{"formula": "ferroelectric orthorhombic HfO2", "case": "complex of a silicon substitutional on hafnium and a strontium substitutional on hafnium", "xc": "PBE0", "remark": "the host may rearrange around Si_Hf–Sr_Hf(0)", "binding energy (positive if they attract) (Si_Hf(0) + Sr_Hf(0) → Si_Hf–Sr_Hf(0)) [eV]": 1.76}
{"formula": "CuNiFe2", "sg": "P4mm, tetragonal", "xc": "DFT (r2SCAN)", "quadrupole coupling size (Cu) [MHz]": 2.07, "highest NQR line (Cu) [MHz]": 1.04}
{"formula": "a-In–Ge–As–Te (16 at.% In, 6 at.% Ge, 24 at.% As and 54 at.% Te)", "xc": "r2SCAN with HSE06's shift", "remark": "a learned potential made the glass", "refractive index at 1550 nm": 3.924}
{"formula": "InMgRbF6", "sg": "Imma, orthorhombic", "xc": "DFT (r2SCAN)", "calculated band gap [eV]": 5.54}
{"formula": "PdIrTi2", "sg": "P4/mmm, tetragonal", "xc": "DFT (r2SCAN)", "shear modulus [GPa]": 77.7, "Young's modulus [GPa]": 206, "Poisson ratio": 0.33, "density [g/cm³]": 10.8, "hydrostatic bulk modulus [GPa]": 197, "universal anisotropy index": 0.38}
{"formula": "Ca12SnSi3O4", "sg": "Pm", "xc": "DFT (r2SCAN)", "remark": "doubtful: the cell and its end members may not have kept one structure", "energy of mixing from Ca3SiO and Ca3SnO in the Pnma structure [meV/atom]": 4.762}
{"formula": "tetragonal In2S3", "case": "electrons in the conduction band", "xc": "r2SCAN with spin–orbit coupling", "Seebeck coefficient at 300 K (doping 1e+18 per cm³) [μV/K]": -282, "Seebeck coefficient at 300 K (doping 1e+19 per cm³) [μV/K]": -113, "Seebeck coefficient at 300 K (doping 1e+20 per cm³) [μV/K]": -30}
{"formula": "Al2Cu2Sr", "sg": "P4/nmm, tetragonal", "xc": "DFT (r2SCAN)", "interband ε2 (0.5 eV)": 74, "interband ε2 (0.75 eV)": 45, "interband ε2 (1 eV)": 26, "interband ε2 (1.25 eV)": 25, "interband ε2 (1.5 eV)": 19, "interband ε2 (2 eV)": 11}
{"formula": "SrSiN2", "sg": "P2_1/c, monoclinic", "case": "hydrogen interstitial defect", "xc": "DD-RSH-CAM", "transition level above valence band (+1/-1) [eV]": 2.96, "transition level below conduction band (+1/-1) [eV]": 1.88}
{"formula": "Rb2CdSe2O6", "sg": "R-3m, rhombohedral", "case": "fluorine substitutional on oxygen, growth conditions most conducive to defect formation", "xc": "r2SCAN with HSE06 band edges", "formation energy with Fermi level in mid gap [eV]": 1.30}
{"formula": "GaCdAsS", "sg": "R3m, rhombohedral", "case": "fluorine substitutional on sulfur, growth conditions most conducive to defect formation", "xc": "r2SCAN with HSE06 band edges", "formation energy with Fermi level at valence band top (charge +1) [eV]": -0.05, "formation energy with Fermi level at valence band top (charge 0) [eV]": 1.31, "formation energy with Fermi level at valence band top (charge -1) [eV]": 2.42}
{"formula": "(102) chalcopyrite GaInP2 surface", "sg": "I-42d, tetragonal", "xc": "DFT (r2SCAN)", "surface energy [J/m2]": 0.79}
{"formula": "ZrS2", "sg": "R-3m, rhombohedral", "xc": "r2SCAN with spin–orbit coupling", "remark": "The undoped crystal's own electrons and holes change the coefficient by 10 μV/K or more up to 10¹⁸ per cm³ at 900 K, and the second set's often at heavier doping and lower temperature too. Those values hang on the gap, and on giving electrons and holes the same relaxation time. r2SCAN usually makes a gap too narrow. HSE06 gives these bands a gap of 1.58 eV", "undoped Seebeck coefficient (600 K) [μV/K]": -258, "undoped Seebeck coefficient (900 K) [μV/K]": -172}
{"formula": "Gd2Si2O7", "sg": "Pnma, orthorhombic", "xc": "DFT (PBEsol)", "remark": "without LO-TO splitting", "highest zone-center phonon frequency [cm-1]": 1013}
{"formula": "reidite (ZrSiO4)", "case": "silicon antisite on the zirconium site", "xc": "r2SCAN with HSE06 band edges", "remark": "further charges may be stable", "transition level above valence band (+3/+2) [eV]": 1.01, "transition level below conduction band (+3/+2) [eV]": 4.97, "transition level above valence band (+2/0) [eV]": 1.55, "transition level below conduction band (+2/0) [eV]": 4.43, "transition level above valence band (0/-1) [eV]": 4.50, "transition level below conduction band (0/-1) [eV]": 1.48}
{"formula": "Cu3K4Br10", "sg": "I4/mmm, tetragonal", "xc": "r2SCAN+rVV10", "magnetisation [T]": 0.011, "spin polarisation at Fermi level [%]": -15}
{"formula": "Tl2AgCuI4", "sg": "I-42m", "xc": "r2SCAN+rVV10", "energy above hull [meV/atom]": 21, "cohesive energy [eV/atom]": 2.70, "density [g/cm³]": 7.09, "formation energy with spin-orbit coupling [eV/atom]": -0.419}
{"formula": "Sc2Cr4Co3C3", "sg": "C2/c", "xc": "DFT (r2SCAN)", "electrons per atom (filled shells, Sc 3d)": 1.9, "band centre from the Fermi level (filled shells, Sc 3d) [eV]": -2.59, "electrons per atom (filled shells, Cr 3d)": 5.1, "band centre from the Fermi level (filled shells, Cr 3d) [eV]": -2.48, "electrons per atom (filled shells, Co 3d)": 7.7, "band centre from the Fermi level (filled shells, Co 3d) [eV]": -2.57}
{"formula": "Cu2CdSnTeSe3", "sg": "Cm", "case": "Cu vacancy", "xc": "hybrid DFT (HSE06)", "transition level above valence band (0/-1) [eV]": 0.04, "transition level below conduction band (0/-1) [eV]": 0.56}
{"formula": "ZnPd5Mg2B2", "sg": "P4/mbm, tetragonal", "xc": "DFT (r2SCAN)", "mean Bader basin volume (Mg) [Å³]": 5.6, "mean Bader basin volume (Pd) [Å³]": 18.8, "mean Bader basin volume (Zn) [Å³]": 12.3, "mean Bader basin volume (B) [Å³]": 8.3}
{"formula": "I4/mmm In(110) on Fm-3m YH2(110), fit 4", "xc": "r2SCAN+rVV10", "work of separation [J/m²]": 1.39, "shortest distance across [Å]": 2.45, "contact potential [eV]": 2.38}
{"formula": "Ti2I5Br", "sg": "Amm2, orthorhombic", "case": "(001) biaxial strain, ε = +1%", "xc": "DFT (r2SCAN)", "calculated smallest direct gap [eV]": 0.492}
{"formula": "La2Te2S", "sg": "Cmc2_1, orthorhombic", "xc": "r2SCAN+rVV10", "volume [Å³/atom]": 33.2}
{"formula": "AlZnCuTe3", "sg": "Cm, monoclinic", "xc": "hybrid DFT (HSE06)", "calculated least direct gap [eV]": 1.82, "calculated band gap with spin-orbit coupling [eV]": 1.64}
{"formula": "Zn12Cu6Fe", "sg": "R-3, rhombohedral", "xc": "DFT (r2SCAN)", "field gradient Vzz (Fe) [×10²¹ V/m²]": 1.72, "field gradient's asymmetry (Fe)": 0.34, "field gradient Vzz (Cu) [×10²¹ V/m²]": 1.81, "field gradient's asymmetry (Cu)": 0.62, "quadrupole coupling size (Cu) [MHz]": 9.65, "highest NQR line (Cu) [MHz]": 5.12}
{"formula": "Ni3Sn4", "sg": "C2/m", "xc": "DFT (r2SCAN)", "volume [Å³/atom]": 17.8, "experimental value": "volume = 17.86 Å³/atom (diffraction)"}
{"formula": "Li4VTe3O12", "sg": "P2", "xc": "DFT (r2SCAN)", "energy above hull [meV/atom]": 71, "cohesive energy [eV/atom]": 4.28, "density [g/cm³]": 4.90, "formation energy with spin-orbit coupling [eV/atom]": -1.674}
{"formula": "chalcopyrite SnMgSb2", "case": "carbon substitutional on antimony, growth conditions most conducive to defect formation", "xc": "r2SCAN+rVV10 with HSE06 band edges", "formation energy with Fermi level at valence band top (charge 0) [eV]": 3.25, "formation energy with Fermi level at valence band top (charge -1) [eV]": 3.27}
{"formula": "Sn2Ga3RuY3", "sg": "P-62m, hexagonal", "xc": "DFT (r2SCAN)", "mean interband ε2 from 800 to 2500 nm": 22}
{"formula": "Ni3Ge", "sg": "I4/mmm", "xc": "DFT (r2SCAN)", "density [g/cm³]": 9.35, "energy above competing phases [meV/atom]": 44, "cohesive energy [eV/atom]": 4.66, "states at Fermi level [per eV per atom]": 0.54}
{"formula": "Ba5SbP2", "sg": "I4/mcm, tetragonal", "xc": "r2SCAN+rVV10", "nearest neighbours (Ba–P) [Å]": 3.14, "nearest neighbours (Ba–Sb) [Å]": 3.81}
{"formula": "MgTa2P6O21", "sg": "P2_1/c, monoclinic", "xc": "DFT (r2SCAN)", "elastic constant (C11) [GPa]": 125, "elastic constant (C12) [GPa]": -0.4, "elastic constant (C13) [GPa]": 27.9, "elastic constant (C22) [GPa]": 129, "elastic constant (C23) [GPa]": -21.5, "elastic constant (C33) [GPa]": 109}